Calculated properties

monoclinic Cl₄Cs₂F₂Rh in C2/m, #12 by r2SCAN+rVV10 => volume 26.7 Å³/atom
cubic niobium aluminum carbide (Nb₃Al₃C) in Fd3̄m, #227 by r²SCAN => volume 14.7 Å³/atom
cubic MnRhZnGa intermetallic in F4̄3m, #216 by r²SCAN => volume 13.7 Å³/atom
rock-salt cadmium monoxide by optB88-vdW => volume 13.3 Å³/atom; vs experimental value: volume 12.94 Å³/atom (diffraction)